- α-alane (aluminum hydride) (AlH3), at 6 GPa: PET-OMAD-S (machine-learned potential) S at 298.15 K 31.208 J/(mol K) [experimental value: AlH3 (R-3c) at ambient pressure: standard entropy 30 J/(mol K) (298.15 K, evaluated compilation)]
- LaAgOSe (space group P4/nmm), element: Ag: a learned potential, harmonic, on a structure that the potential relaxed and DFT didn't upper-to-lower edge frequency ratio of the lowest phonon band gap (machine-learning potential, 1 if no gap) 1.43, zero-point energy from a machine-learned potential 34.3 meV atom⁻¹, vibrational entropy at 298 K from a machine-learning potential 139.6 J/(mol K), average vibrational frequency of Ag from a machine-learning potential 84 cm^-1, MLIP-predicted per-axis RMS thermal displacement of Ag atoms at 298 K 0.126 angstrom
- Al₃VO₇ (space group R3m): PBEsol, harmonic PBEsol first phonon gap edge ratio (upper/lower, 1 if gapless) 1.08, phonon zero-point energy (ZPE) with the PBEsol functional 84.2 meV atom⁻¹, harmonic lattice entropy at 298 K from PBEsol phonons 167 J/(mol K), isochoric heat capacity at T = 298 K from harmonic lattice dynamics (DFT-PBEsol) 187 J/(mol K)
- L12 NaPb₃: PBEsol lowest ω_opt(Γ) (< 0 if imaginary) 52.54 cm^-1, isotropically averaged linear thermal expansion coefficient (TEC) at room temperature 23.89 10⁻⁶/K, average Grüneisen parameter at room temperature 1.912, heat capacity Cp at room temperature 103.80 J/(mol K), S at 298.15 K 219.08 J/(mol K)
- TiO (titanium monoxide) (space group P6₃/mmc): PBEsol lowest ω_opt(Γ) (< 0 if imaginary) 248.1 cm^-1, isotropically averaged linear thermal expansion coefficient (TEC) at room temperature 9.896 10⁻⁶/K, CTE perpendicular to c at room temperature 14.77 10⁻⁶/K, c-axis coefficient of thermal expansion (CTE) at room temperature 0.149 10⁻⁶/K, average Grüneisen parameter at room temperature 2.110, heat capacity Cp at room temperature 40.12 J/(mol K) [experimental value: TiO (cubic, Fm-3m): linear thermal expansion coefficient 9 10⁻⁶/K, linear thermal expansion coefficient 7.6 10⁻⁶/K (293 to 333 K, quenched from 1000 C, vacancy-containing, X-ray powder diffraction); TiO (phase not stated): linear thermal expansion coefficient 9.06 10⁻⁶/K (298 to 773 K), heat capacity 39.98 J/(mol K) (298 K)]
- Mg3Ru2 (space group P4132): PBEsol, quasi-harmonic to first order, at constant pressure, with the electrons' part, if any Cp at room temperature (PBEsol) 117.0 J/(mol K)
- antifluorite dicalcium germanide (Ca2Ge): PET-OMAD-S (machine-learned potential) lowest ω_opt(Γ) (< 0 if imaginary) 156.1 cm^-1, isotropically averaged linear thermal expansion coefficient (TEC) at room temperature 20.45 10⁻⁶/K, average Grüneisen parameter at room temperature 1.692, heat capacity Cp at room temperature 74.13 J/(mol K), S at 298.15 K 110.85 J/(mol K)
- ThCr2Si2-type LaCo₂Si₂: PET-OMAD-S (machine-learned potential) lowest ω_opt(Γ) (< 0 if imaginary) 146.2 cm^-1, isotropically averaged linear thermal expansion coefficient (TEC) at room temperature 13.78 10⁻⁶/K, average Grüneisen parameter at room temperature 2.147, heat capacity Cp at room temperature 112.70 J/(mol K), S at 298.15 K 128.50 J/(mol K)
- MgF₂ (magnesium fluoride) (space group P3̄1m): r2SCAN, harmonic ratio of upper to lower edge energy of the lowest-energy phonon gap with the r2SCAN meta-GGA (taken as 1 if gapless) 1, phonon zero-point energy computed with the r2SCAN functional 60.9 meV atom⁻¹, r2SCAN vibrational entropy at 298 K 54.9 J/(mol K), r²SCAN-calculated harmonic lattice heat capacity Cv at 298 K 60.0 J/(mol K) [experimental value: MgF2 (P42/mnm): heat capacity 61.6 J/(mol K) (298 K); MgF2 (rutile, P42/mnm): standard entropy 57.2 J/(mol K) (298 K)]
- Al (aluminum), at 5 GPa: PBE isotropically averaged linear thermal expansion coefficient (TEC) at room temperature 15.25 10⁻⁶/K, average Grüneisen parameter at room temperature 1.911, heat capacity Cp at room temperature 23.20 J/(mol K), S at 298.15 K 24.92 J/(mol K) [experimental value: Al (Fm-3m) at ambient pressure: Grüneisen parameter 2.17 (293 K, from expansion), heat capacity 24.4 J/(mol K) (293 K), standard entropy 28.3 J/(mol K) (298.15 K); Al (fcc, Fm-3m) at ambient pressure: linear thermal expansion coefficient 23.6 10⁻⁶/K]
- HgMnF₆ (space group R3̄): harmonic phonons (r2SCAN+U, with PBE+U's Born charges) centroid of the r2SCAN+U phonon DOS 286 cm^-1, phonon ω_max (r2SCAN+U) 699 cm^-1, E_ZPE (r²SCAN+U) 53.2 meV atom⁻¹, vibrational heat capacity Cv at 298 K from r2SCAN+U harmonic phonons 164.8 J/(mol K)
- CdO (cadmium oxide) (space group Fm3̄m): LDA isotropically averaged linear thermal expansion coefficient (TEC) at room temperature 11.67 10⁻⁶/K, average Grüneisen parameter at room temperature 1.943, heat capacity Cp at room temperature 45.34 J/(mol K), S at 298.15 K 55.76 J/(mol K) [experimental value: linear thermal expansion coefficient 14 10⁻⁶/K (300 K, handbook value), heat capacity 43.4 J/(mol K) (298.15 K, evaluated compilation), standard entropy 54.8 J/(mol K) (298.15 K, evaluated compilation)]
- O3-NaRhO2 (space group R-3m): PET-OMAD-S (machine-learned potential) isotropically averaged linear thermal expansion coefficient (TEC) at room temperature 14.84 10⁻⁶/K, average Grüneisen parameter at room temperature 1.732, heat capacity Cp at room temperature 80.16 J/(mol K), S at 298.15 K 71.92 J/(mol K)
- B1 rubidium iodide (RbI): LDA isotropically averaged linear thermal expansion coefficient (TEC) at room temperature 32.52 10⁻⁶/K, average Grüneisen parameter at room temperature 1.569, heat capacity Cp at room temperature 51.72 J/(mol K), S at 298.15 K 113.04 J/(mol K) [experimental value: linear thermal expansion coefficient 38 10⁻⁶/K (NaCl structure, 300 K, X-ray diffraction), Grüneisen parameter 1.51 (NaCl structure, 298 K, thermal expansion data), heat capacity 53.18 J/(mol K) (298 K), standard entropy 118 J/(mol K) (cubic, 298 K)]
- BaIn₂Al₂ (space group I4/mmm): r2SCAN, harmonic ratio of upper to lower edge energy of the lowest-energy phonon gap with the r2SCAN meta-GGA (taken as 1 if gapless) 1.66, phonon zero-point energy computed with the r2SCAN functional 26.5 meV atom⁻¹, r2SCAN vibrational entropy at 298 K 194.5 J/(mol K)
- YAu₂Sn (space group Fm3̄m): PET-OMAD-S (machine-learned potential) lowest ω_opt(Γ) (< 0 if imaginary) 75.16 cm^-1, isotropically averaged linear thermal expansion coefficient (TEC) at room temperature 18.04 10⁻⁶/K, average Grüneisen parameter at room temperature 2.647, heat capacity Cp at room temperature 102.24 J/(mol K), S at 298.15 K 204.32 J/(mol K)
- zinc-blende ZnS (space group F4̄3m): r2SCAN, quasi-harmonic to first order, at constant pressure, with the electrons' part, if any r2SCAN-calculated heat capacity Cp at room temperature 45.2 J/(mol K) [experimental value: heat capacity 45.8 J/(mol K) (sphalerite, 298 K)]
- ordered Ge₀.₁₂₅Si₀.₈₇₅ (space group R3m): PBEsol lowest ω_opt(Γ) (< 0 if imaginary) 77.08 cm^-1, isotropically averaged linear thermal expansion coefficient (TEC) at room temperature 2.973 10⁻⁶/K, CTE perpendicular to c at room temperature 2.946 10⁻⁶/K, c-axis coefficient of thermal expansion (CTE) at room temperature 3.026 10⁻⁶/K, average Grüneisen parameter at room temperature 0.486, heat capacity Cp at room temperature 20.42 J/(mol K)
- La3S4 (space group I-43d): PBEsol, quasi-harmonic to first order, at constant pressure, with the electrons' part, if any Cp at room temperature (PBEsol) 172.2 J/(mol K)
- NbNi₅Ga₄ (space group P3̄m1): PBEsol, quasi-harmonic to first order, at constant pressure, with the electrons' part, if any Cp at room temperature (PBEsol) 246 J/(mol K)
- L12 AgPt3 (space group Pm-3m): PET-OMAD-S (machine-learned potential) isotropically averaged linear thermal expansion coefficient (TEC) at room temperature 9.137 10⁻⁶/K, average Grüneisen parameter at room temperature 2.292, heat capacity Cp at room temperature 98.16 J/(mol K), S at 298.15 K 155.20 J/(mol K)
- PdAuSn (space group I4/mmm): PBEsol lowest ω_opt(Γ) (< 0 if imaginary) 54.80 cm^-1, isotropically averaged linear thermal expansion coefficient (TEC) at room temperature 13.75 10⁻⁶/K, average Grüneisen parameter at room temperature 2.368, heat capacity Cp at room temperature 76.14 J/(mol K), S at 298.15 K 135.06 J/(mol K)
- NaCa₄B₃O₉ (space group P1): a learned potential, harmonic, on a structure that the potential relaxed and DFT didn't upper-to-lower edge frequency ratio of the lowest phonon band gap (machine-learning potential, 1 if no gap) 1.25, zero-point energy from a machine-learned potential 88.9 meV atom⁻¹, vibrational entropy at 298 K from a machine-learning potential 284 J/(mol K)
- PdBi₂ (space group Fm3̄m): PBEsol with the coupling to phonons γ 3.30 mJ/(mol K²) [experimental value: PdBi2 (I4/mmm): Sommerfeld coefficient 7.38 mJ/(mol K²) (at a low temperature, by relaxation calorimetry, on a single crystal)]
- rutile-type ruthenium dioxide: PBEsol with the coupling to phonons γ 8.57 mJ/(mol K²) [experimental value: Sommerfeld coefficient 5.13 mJ/(mol K²) (from 1.1 to 10 K, from the heat capacity, on a single crystal)]
- columbite titanium dioxide (TiO2): r2SCAN, harmonic ratio of upper to lower edge energy of the lowest-energy phonon gap with the r2SCAN meta-GGA (taken as 1 if gapless) 1.01, phonon zero-point energy computed with the r2SCAN functional 73.0 meV atom⁻¹, r2SCAN vibrational entropy at 298 K 47.1 J/(mol K) [experimental value: standard entropy 46.5 J/(mol K) (polycrystal, 298.15 K, relaxation calorimetry)]
- B₄As₃N (space group P4̄3m): PBEsol isotropically averaged linear thermal expansion coefficient (TEC) at room temperature 4.463 10⁻⁶/K, average Grüneisen parameter at room temperature 0.968, heat capacity Cp at room temperature 129.68 J/(mol K), S at 298.15 K 107.20 J/(mol K)
- SrTlIn (space group P6₃mc): PET-OMAD, quasi-harmonic to first order, at constant pressure (on a structure that the potential relaxed and DFT didn't) molar heat capacity Cp at room temperature using a machine-learning force field 76.5 J/(mol K)
- rhombohedral praseodymium aluminate (PrAlO3): a learned potential, quasi-harmonic to first order, at constant pressure, on a structure that the potential relaxed and DFT didn't molar heat capacity Cp at room temperature using a machine-learning force field 93.5 J/(mol K)
- antifluorite lithium telluride (Li2Te) (space group Fm3̄m): PBEsol isotropically averaged linear thermal expansion coefficient (TEC) at room temperature 23.25 10⁻⁶/K, average Grüneisen parameter at room temperature 1.153, heat capacity Cp at room temperature 68.76 J/(mol K), S at 298.15 K 88.83 J/(mol K)
- Mg(OH)₂ (magnesium hydroxide) (space group Pmn2₁): r2SCAN+D3, harmonic, at constant volume r²SCAN-calculated harmonic lattice heat capacity Cv at 298 K 71.0 J/(mol K) [experimental value: Mg(OH)2 (brucite, P-3m1): heat capacity 77.22 J/(mol K) (298.15 K)]
- Al2PAs (space group P3m1): PBEsol S at 298.15 K 98.88 J/(mol K)